DFT results

Q: What does BEEF-vdW give for zinc-blende GaP (F-43m)?
A: The isotropic shear modulus is 50.7 GPa, the isotropic Young's modulus is 124 GPa, the isotropic Poisson's ratio is 0.220, the elastic constant C11 is 122 GPa, the elastic constant C12 is 49.5 GPa and the elastic constant C13 is 49.5 GPa.
In experiments on it, the shear modulus is 56.5 GPa, the Young's modulus is 140 GPa, the Poisson's ratio is 0.31 (single crystal), the C11 is 141.2 GPa (cubic ZnS structure) and the C12 is 62 GPa (cubic).

Task: estimate the SCAN result for rock-salt MgS (Fm-3m).
Answer: isotropic shear modulus 58.2 GPa, isotropic Young's modulus 141 GPa, isotropic Poisson's ratio 0.210, elastic constant C11 154 GPa, elastic constant C12 44.7 GPa and elastic constant C13 44.7 GPa

Q: What does B3LYP give for hexagonal Ti5Si3?
A: The isotropic shear modulus is 95.7 GPa, the isotropic Young's modulus is 235 GPa, the isotropic Poisson's ratio is 0.227, the elastic constant C11 is 284 GPa, the elastic constant C12 is 118 GPa and the elastic constant C13 is 53.3 GPa.
In the lab, it shows a shear modulus of 96 GPa (single crystal, Hill average of elastic constants measured by resonance), a Young's modulus of 234 GPa (single crystal, Hill average of elastic constants measured by resonance), a Poisson's ratio of 0.22 (hexagonal D88 (Mn5Si3 type), single crystal, derived from measured single-crystal elastic constants), a C11 of 285 GPa (hexagonal Ti5Si3, 298 K), a C12 of 106 GPa (single crystal, rectangular parallelepiped resonance) and a C13 of 53 GPa.

Q: What does MS2 give for scheelite-type ZrGeO4?
A: The isotropic shear modulus is 91.9 GPa, the isotropic Young's modulus is 243 GPa, the isotropic Poisson's ratio is 0.322, the elastic constant C11 is 416 GPa, the elastic constant C12 is 182 GPa and the elastic constant C13 is 142 GPa.

Q: What does HSEsol give for rhombohedral Na2Mg(CO3)2 (#148)?
A: The isotropic shear modulus is 40.8 GPa, the isotropic Young's modulus is 103 GPa, the isotropic Poisson's ratio is 0.270, the elastic constant C11 is 187 GPa, the elastic constant C12 is 49.3 GPa and the elastic constant C13 is 31.9 GPa.

Q: What does revPBE+D3 give for zincblende CuBr?
A: The isotropic shear modulus is 8.56 GPa, the isotropic Young's modulus is 24.4 GPa, the isotropic Poisson's ratio is 0.422, the elastic constant C11 is 57.7 GPa, the elastic constant C12 is 48.9 GPa and the elastic constant C13 is 48.9 GPa.
Measurements on it find a C11 of 43.5 GPa and a C12 of 34.9 GPa.

Task: estimate the optB86b-vdW result for cubic ScF3.
Answer: isotropic shear modulus 42.1 GPa, isotropic Young's modulus 110 GPa, isotropic Poisson's ratio 0.304, elastic constant C11 245 GPa, elastic constant C12 17.9 GPa and elastic constant C13 17.9 GPa

Task: estimate the optB86b-vdW result for rock-salt AgCl (Fm-3m).
Answer: isotropic shear modulus 7.74 GPa, isotropic Young's modulus 22.1 GPa, isotropic Poisson's ratio 0.428, elastic constant C11 72.8 GPa, elastic constant C12 40.4 GPa and elastic constant C13 40.4 GPa
Measurements on it find a shear modulus of 8.03 GPa (isotropic average of measured elastic constants), a Young's modulus of 20 GPa, a Poisson's ratio of 0.41 (cerargyrite), a C11 of 60.1 GPa (NaCl type, single crystal, 298 K) and a C12 of 36.2 GPa (NaCl type, single crystal, 298 K).

Q: What does PBE give for monoclinic NdPO4 (#14)?
A: The isotropic shear modulus is 53.8 GPa, the isotropic Young's modulus is 139 GPa, the isotropic Poisson's ratio is 0.291, the elastic constant C11 is 237 GPa, the elastic constant C12 is 69.4 GPa and the elastic constant C13 is 74.5 GPa.
In the lab, NdPO4 (P21/c) shows a shear modulus of 63 GPa (polycrystal) and a Young's modulus of 157 GPa (polycrystal).

Q: What does r²SCANh give for Fe7C3 (Pnma) (remark: perhaps far from converged in the k-mesh)?
A: The isotropic shear modulus is 69.5 GPa, the isotropic Young's modulus is 189 GPa, the isotropic Poisson's ratio is 0.359, the elastic constant C11 is 301 GPa, the elastic constant C12 is 187 GPa and the elastic constant C13 is 180 GPa.

Task: estimate the r²SCAN+rVV10 result for portlandite Ca(OH)2.
Answer: isotropic shear modulus 25.2 GPa, isotropic Young's modulus 63.4 GPa, isotropic Poisson's ratio 0.256, elastic constant C11 113 GPa, elastic constant C12 37.1 GPa and elastic constant C13 16.4 GPa
In the lab, it shows a shear modulus of 21.2 GPa (single crystal, Brillouin scattering), a Young's modulus of 51.4 GPa (single crystal, Brillouin scattering), a Poisson's ratio of 0.23 (single crystal, Brillouin scattering), a C11 of 102.8 GPa (single crystal, Brillouin scattering), a C12 of 36.18 GPa (portlandite) and a C13 of 8.4 GPa (single crystal, Brillouin scattering).

Task: estimate the vdW-DF2 result for cubic Lu2O3 (#206).
Answer: isotropic shear modulus 67.5 GPa, isotropic Young's modulus 174 GPa, isotropic Poisson's ratio 0.292, elastic constant C11 217 GPa, elastic constant C12 101 GPa and elastic constant C13 101 GPa
Measurements on it find a shear modulus of 69.31 GPa (Mn2O3 type, polycrystal, 293 K, 96% dense, resonance), a Young's modulus of 200 GPa (ceramic) and a Poisson's ratio of 0.287 (polycrystal, 95.7% dense, 293 K, sonic resonance).

Q: What does AM05 give for orthorhombic BeSiN2 (#33)?
A: The isotropic shear modulus is 173 GPa, the isotropic Young's modulus is 414 GPa, the isotropic Poisson's ratio is 0.195, the elastic constant C11 is 496 GPa, the elastic constant C12 is 124 GPa and the elastic constant C13 is 82.1 GPa.

Task: estimate the optB88-vdW result for monoclinic LiN3 (#12).
Answer: isotropic shear modulus 14.0 GPa, isotropic Young's modulus 37.5 GPa, isotropic Poisson's ratio 0.341, elastic constant C11 71.5 GPa, elastic constant C12 21.1 GPa and elastic constant C13 15.0 GPa

Task: estimate the revTPSS result for Sr (Fm-3m).
Answer: isotropic shear modulus 6.34 GPa, isotropic Young's modulus 16.0 GPa, isotropic Poisson's ratio 0.263, elastic constant C11 14.4 GPa, elastic constant C12 9.7 GPa and elastic constant C13 9.7 GPa
In experiments on Sr (Fm-3m), the shear modulus is 6.08 GPa, the Young's modulus is 15.7 GPa (fcc, 300 K, annealed), the Poisson's ratio is 0.28 (fcc, polycrystal), the C11 is 17 GPa (from measured phonon spectra) and the C12 is 12.04 GPa (from measured phonon spectra).

Q: What does PBE0 give for cubic perovskite KNbO3?
A: The isotropic shear modulus is 130 GPa, the isotropic Young's modulus is 321 GPa, the isotropic Poisson's ratio is 0.236, the elastic constant C11 is 438 GPa, the elastic constant C12 is 85.7 GPa and the elastic constant C13 is 85.7 GPa.
Experimentally, it has a C11 of 255 GPa (cubic, high-temperature cubic phase) and a C12 of 80 GPa (cubic, high-temperature cubic phase).

Q: What does PBE+U give for rock-salt CrN (Fm-3m)?
A: The isotropic shear modulus is 175 GPa, the isotropic Young's modulus is 423 GPa, the isotropic Poisson's ratio is 0.206, the elastic constant C11 is 533 GPa, the elastic constant C12 is 93.1 GPa and the elastic constant C13 is 93.1 GPa.
In experiments on CrN (Fm-3m), the Young's modulus is 400 GPa (298 K). In experiments on CrN (Fm-3m), the Poisson's ratio is 0.22 (film) and the C11 is 540 GPa (film, X-ray diffraction strain analysis of a polycrystalline coating).

Q: What does r²SCANh give for orthorhombic BaCrO4 (#62)?
A: The isotropic shear modulus is 14.0 GPa, the isotropic Young's modulus is 38.9 GPa, the isotropic Poisson's ratio is 0.383, the elastic constant C11 is 93.3 GPa, the elastic constant C12 is 48.5 GPa and the elastic constant C13 is 39.7 GPa.

Q: What does optB88-vdW give for cubic spinel Ge3N4?
A: The isotropic shear modulus is 159 GPa, the isotropic Young's modulus is 382 GPa, the isotropic Poisson's ratio is 0.200, the elastic constant C11 is 348 GPa, the elastic constant C12 is 144 GPa and the elastic constant C13 is 144 GPa.
Measurements on it find a shear modulus of 141 GPa (γ, spinel, nanoindentation).

Q: What does revPBE give for grossular garnet Ca3Al2Si3O12?
A: The isotropic shear modulus is 92.3 GPa, the isotropic Young's modulus is 228 GPa, the isotropic Poisson's ratio is 0.235, the elastic constant C11 is 271 GPa, the elastic constant C12 is 79.7 GPa and the elastic constant C13 is 79.7 GPa.
In experiments on it, the shear modulus is 104 GPa (garnet, 298 K), the Poisson's ratio is 0.237 (grossular garnet, 300 K, isotropic average from elastic moduli), the C11 is 322 GPa (295 K, Brillouin scattering) and the C12 is 91.2 GPa (grossular, garnet, single crystal, 298 K, 99 mol% grossular).

Task: estimate the vdW-DF2 result for α-Ti (#194).
Answer: isotropic shear modulus 43.0 GPa, isotropic Young's modulus 114 GPa, isotropic Poisson's ratio 0.321, elastic constant C11 166 GPa, elastic constant C12 76.2 GPa and elastic constant C13 74.1 GPa
Experiment gives it a shear modulus of 44 GPa (α (hcp), 293 K), a Young's modulus of 103 GPa (298 K, wire), a Poisson's ratio of 0.34 (>99% pure), a C11 of 162.4 GPa (single crystal, 300 K), a C12 of 92 GPa (α, hexagonal close-packed, single crystal, 298 K, adiabatic) and a C13 of 69 GPa (hcp alpha, single crystal, ultrasonic).

Task: estimate the BLYP result for CsCl-type NiAl.
Answer: isotropic shear modulus 57.8 GPa, isotropic Young's modulus 153 GPa, isotropic Poisson's ratio 0.323, elastic constant C11 182 GPa, elastic constant C12 125 GPa and elastic constant C13 125 GPa
In the lab, it shows a shear modulus of 70 GPa (single crystal, aggregate average of measured single-crystal constants), a Young's modulus of 206 GPa (B2), a Poisson's ratio of 0.313 (polycrystal, 295 K), a C11 of 211.5 GPa (single crystal) and a C12 of 143.2 GPa (single crystal).

Q: What does B3LYP give for zinc-blende InSb (F-43m)?
A: The isotropic shear modulus is 22.5 GPa, the isotropic Young's modulus is 56.2 GPa, the isotropic Poisson's ratio is 0.247, the elastic constant C11 is 57.7 GPa, the elastic constant C12 is 26.7 GPa and the elastic constant C13 is 26.7 GPa.
As measured, it has a shear modulus of 22.1 GPa (isotropic average of measured elastic constants), a Young's modulus of 61.9 GPa (zincblende, isotropic polycrystal average), a Poisson's ratio of 0.298 (isotropic average of measured elastic constants), a C11 of 66.7 GPa (300 K) and a C12 of 36.7 GPa (ZnS type, single crystal, adiabatic).